Formula & Symmetry & System & lab value & Theory & Remark & Result \\
\hline
ScMg$_3$ & Fm-3m & - & - & r²SCAN & - & CIE 1976 lightness 81; a* 3; b* value 2; chroma in the CIE L*a*b* colour space 4 \\
Mg4MnB10 & P6/mmm & - & - & r²SCAN & - & nearest-neighbour spacing d(B–B) 1.76 Å; closest Mn–B contact distance 2.34 Å; closest Mg–B contact distance 2.47 Å \\
BaInSb & Pnma & (001) surface, 9.9 Å film & - & mBEEF & doubtful: it includes the strain energy of another functional's geometry & E$_{surf}$ 0.4 J/m² \\
cubic Laves phase LaIr$_2$(331) surface & - & - & - & r²SCAN & - & E$_{surf}$ 1.7 J/m² \\
K$_2$CaZn$_2$O$_4$ & C2/m & - & - & r²SCAN + spin-orbit coupling & - & magnitude of the valence-band spin splitting 0.00 meV; spin-splitting parameter α of the valence band 0.00 eV Å; CB spin splitting 0.00 meV; linear spin-splitting coefficient of the conduction band 0.00 eV Å \\
Sr$_2$IrN$_2$ & I4/mmm & - & - & PBEsol+DMFT at 600 K, paramagnetic & - & DMFT mass enhancement 1.24; DMFT electronic specific heat coefficient per formula unit 13.3 mJ/(mol K²); DMFT instantaneous local magnetic moment 1.301 μ_B; long-time μ$_{loc}$ (DMFT) 0.29 μ_B; DMFT bandgap E$_g$ in the PM phase 0.0 eV \\
In$_2$VO$_5$ & Pna2$_1$ & - & - & r²SCAN+U shifted to the HSE06 gap & - & refractive index for 589 nm light polarised parallel to the a-axis 2.19; refractive index n$_b$ at 589 nm 2.22; refractive index for 589 nm light polarised parallel to the c-axis 2.46 \\
vertical gallium(II) sulfide/ZnPS$_3$ heterostructure of monolayers & - & - & - & r²SCAN+rVV10 with HSE06 band edges & - & conduction band offset (top layer relative to the bottom layer) -0.207 eV \\
DyRhSn & P-62m & - & - & r²SCAN & - & principal EFG component V$_{zz}$ at the Sn site -8.09 ×10²¹ V/m²; EFG asymmetry parameter η at the Sn site 0.52 \\
La$_3$AuAl$_3$Sn$_2$ & P-62m & - & - & r²SCAN & - & CIE 1976 lightness 79; a* 2; b* value 0.00; chroma in the CIE L*a*b* colour space 2 \\
Na4U3MoN8 & R-3m & - & - & r²SCAN & - & Mo-projected spin moment magnitude from a calculation with spin-orbit coupling 1.41 μ_B \\
Eu$_4$OCl$_6$ & P6$_3$mc & - & - & r²SCAN+rVV10 & - & principal EFG component V$_{zz}$ at the O site 0.64 ×10²¹ V/m²; EFG asymmetry parameter η at the O site 0.00; O quadrupolar coupling magnitude 0.393 MHz; frequency of the uppermost O NQR line 0.118 MHz \\
Cu$_2$CdGeTeSe$_3$ & Cm & electrons & - & r²SCAN + spin-orbit coupling & The undoped crystal's own electrons and holes change the coefficient by 10 μV/K or more up to 10¹⁸ per cm³ at 600 K and up to 10¹⁹ at 900 K, and the second set's often at heavier doping and lower temperature too. Those values hang on the gap, and on giving electrons and holes the same relaxation time. r2SCAN usually makes a gap too narrow. HSE06 gives these bands a gap of 0.72 eV & absolute Seebeck coefficient S(T = 600 K) at doping level N = 1e+18 cm⁻³ -128 μV/K; absolute Seebeck coefficient S(T = 600 K) at doping level N = 1e+19 cm⁻³ -149 μV/K; absolute Seebeck coefficient S(T = 600 K) at doping level N = 1e+20 cm⁻³ -94 μV/K \\
Ba$_2$SiP$_4$ & Pnma & - & - & r²SCAN+rVV10 shifted to the HSE06 gap & - & long-wavelength index of refraction 2.91; high-frequency dielectric constant 8.49; 589 nm refractive index 3.58; double refraction at long wavelengths 0.240; birefringence at 589 nm 0.675; threshold energy for direct absorption of 1 per micrometer 2.04 eV \\
Ba6ZrS8 & Fm-3m & - & - & r²SCAN & - & electron effective mass m* 0.62 m_0 \\
MoTe$_2$O$_7$ & P2$_1$/c & - & - & r²SCAN & - & bulk modulus B$_0$ 29 GPa \\
Zn$_2$PtO$_4$ & P4$_3$22 & electrons & - & r²SCAN + spin-orbit coupling & - & absolute Seebeck coefficient S(T = 600 K) at doping level N = 1e+18 cm⁻³ -668 μV/K; absolute Seebeck coefficient S(T = 600 K) at doping level N = 1e+19 cm⁻³ -470 μV/K; absolute Seebeck coefficient S(T = 600 K) at doping level N = 1e+20 cm⁻³ -275 μV/K; absolute Seebeck coefficient S(T = 600 K) at doping level N = 1e+21 cm⁻³ -102 μV/K \\
BaPbAu$_2$As$_2$ & P-3m1 & with the lattice vectors of BaCaAu$_2$As$_2$ & - & r²SCAN & - & average DOS within approximately ±0.2 eV of the Fermi level 0.111 states/eV per atom \\
hexagonal GST-147 & P-3m1 & - & density = 6.503 g/cm³ (trigonal, calculated from lattice parameters), formation enthalpy = -135.32 kJ/mol (layered tetradymite-like, 298 K, silver-saturated, extrapolated from 455-505 K, EMF of galvanic cells) & r²SCAN+rVV10 & - & energy above the hull (EAH) 2 meV per atom; cohesive energy 2.85 eV atom⁻¹; crystal density 6.35 g/cm³; formation energy per atom including spin-orbit coupling -0.108 eV atom⁻¹ \\
Y$_3$Mg$_3$CuZnAl & P-6 & - & - & r²SCAN & - & calculated E$_{gap}$ 0.0 eV \\
Hf$_6$Ni$_7$Ga$_{16}$ & Fm-3m & - & - & r²SCAN & - & Hf 5d projected DOS at the Fermi level (states/eV per Hf atom) 0.53; Ni 3d projected DOS at the Fermi level (states/eV per Ni atom) 0.27; Ga 4s projected DOS at the Fermi level (states/eV per Ga atom) 0.034; Ga 4p projected DOS at the Fermi level (states/eV per Ga atom) 0.17 \\
AgPdIrO6 & P-31c & - & - & r²SCAN & - & atomic volume 12 Å³ per atom \\
Ag$_2$GeS$_3$ & Cmc2$_1$ & - & smallest direct gap = 2.13 eV (powder, UV-vis diffuse reflectance) & r²SCANh & - & calculated min. direct gap 1.83 eV \\
zirconium silicate & I-4m2 & - & ZrSiO4 (zircon, I41/amd): refractive index = 1.94 (at 589 nm, mean over optical directions) & HSE06+BSE & - & binding energy of the lowest zero-momentum exciton 0.710 eV; lowest dipole-allowed exciton energy 4.510 eV; refractive index at 589 nm including excitonic effects 1.983 \\